formula, space group, system, method, atomic volume [Å³ per atom], experiment
AlRh4Ti5, P4/mmm, -, r2SCAN, 15.0, -
Mo (molybdenum), Fm-3m, -, r2SCAN-L, 16.1, Mo (Im-3m): volume = 15.59 Å³/atom (diffraction)
Ca3PdSnO6, C2/c, -, r2SCAN+rVV10, 13.2, -
Sn2Zn3Ir2, P63/mmc, -, r2SCAN, 17.6, -
PuPdHg2O6, C2/m, -, r2SCAN, 13.8, -
Ba2TiSnO6, P4/mmm, -, PBEsol, 13.3, -
AlZn5Ag, C2/c, -, r2SCAN, 15.7, -
Al3Cu6NbTi2, P4/mmm, -1% (001) biaxial strain, PET-OMat-S (machine-learned potential), 13.8, -
Zn17Ce2, R-3m, -, PBEsol, 15.6, volume = 16.68 Å³/atom (diffraction)
Pd7Mo, I4/mmm, -1.5% (100) biaxial strain, PBEsol, 14.4, -
Mg2LuH7, C2221, spin polarization neglected, r2SCAN+rVV10, 9.4, -
SnNb2Si(PO4)6, R3, -, r2SCANh, 13.2, -